KSe3Br (R3m)
functional: r2SCAN meta-GGA
volume per atom: 35 Å^3/atom

CuN$_2$Ta (No. 11)
functional: r2SCAN meta-GGA
volume per atom: 12 Å^3/atom
lab value: CuN2Ta (R-3m): volume 12.38 Å³/atom (293 K, diffraction)

Na2Pd(SeO4)2 (P-1)
functional: r2SCAN meta-GGA
volume per atom: 15 Å^3/atom
lab value: volume 14.77 Å³/atom (193 K, diffraction)

KSbSe$_2$ (No. 166)
functional: r2SCAN+rVV10
volume per atom: 29 Å^3/atom
lab value: KSbSe2 (P-1): volume 30.48 Å³/atom (diffraction)

ordered Ga$_{0.5}$Al$_{0.5}$Sb (No. 115)
functional: PBE+D3
volume per atom: 30 Å^3/atom

AlB2-type B$_2$Mg (No. 191), +0.8% [0001] uniaxial strain
functional: CHGNet 0.3.0 (machine-learned potential)
volume per atom: 10 Å^3/atom
lab value: unstrained B2Mg (P6/mmm): volume 9.68 Å³/atom (diffraction)

GaAl2P2Sb (P3m1), +2% uniaxial strain along [0001]
functional: DFT (PBEsol)
volume per atom: 23 Å^3/atom

BrCl$_3$O (No. 11)
functional: rev-vdW-DF2
volume per atom: 27 Å^3/atom

BaGaHSi (No. 8)
functional: DFT (PBEsol)
volume per atom: 20 Å^3/atom
lab value: BaGaHSi (P3m1): volume 21.11 Å³/atom (diffraction)

rock-salt TiN (Fm-3m), at 4.5 GPa
functional: RPBE
volume per atom: 10 Å^3/atom
lab value: TiN (Fm-3m) at ambient pressure: volume 9.49 Å³/atom (diffraction)

Br$_6$Cs$_3$Sb (No. 225)
functional: r2SCAN+rVV10
volume per atom: 45 Å^3/atom

L12 Al$_3$Sc (No. 221), (110) biaxial strain, ε = -1.5%
functional: DFT (PBEsol)
volume per atom: 17 Å^3/atom

Ag$_2$BaRb$_4$Sr (No. 156)
functional: r2SCAN meta-GGA
volume per atom: 64 Å^3/atom

TaNbTe2I2 (Cm)
functional: r2SCAN+rVV10
volume per atom: 29 Å^3/atom

Mg2Si (Fm-3m), -1.6% biaxial strain in the (001) plane
functional: r2SCAN+D3(BJ)
volume per atom: 20 Å^3/atom
lab value: unstrained Mg2Si (Fm-3m): volume 21.22 Å³/atom (diffraction)

Ti2GeC MAX phase (P63/mmc)
functional: DFT (PBEsol)
volume per atom: 13 Å^3/atom

MoS$_2$Ti (No. 164)
functional: DFT (PBE)
volume per atom: 15 Å^3/atom

H$_6$NiPdRa$_2$ (No. 107)
functional: r2SCAN meta-GGA
volume per atom: 14 Å^3/atom

DyLi$_2$O$_4$V (No. 65)
functional: r2SCAN meta-GGA
volume per atom: 10 Å^3/atom

AlBP$_2$ (No. 44)
functional: PBE+D3(BJ)
volume per atom: 18 Å^3/atom

ErFeC2 (Amm2)
functional: r2SCAN meta-GGA
volume per atom: 12 Å^3/atom

Ni12Ge3Si3C (Pm), no spin
functional: r2SCAN meta-GGA
volume per atom: 11 Å^3/atom

α-Ti
functional: DFT-LDA
volume per atom: 16 Å^3/atom
lab value: volume 17.64 Å³/atom (diffraction)

rocksalt AsY
functional: DFT-LDA
volume per atom: 23 Å^3/atom
lab value: volume 24.21 Å³/atom (diffraction)